Computed values

an estimate of Ce³⁺'s light (r²SCAN+U ΔSCF and a learned potential's force constants, scaled to measurement) run on W2MgCaO8 (P2_1/c) finished: estimated Eem (Ce³⁺, 5d→4f) = 3.12 eV
an estimate of Ce³⁺'s light (r²SCAN+U ΔSCF and a learned potential's force constants, scaled to measurement) run on thortveitite-type yttrium disilicate finished: estimated Eem (Ce³⁺, 5d→4f) = 3.32 eV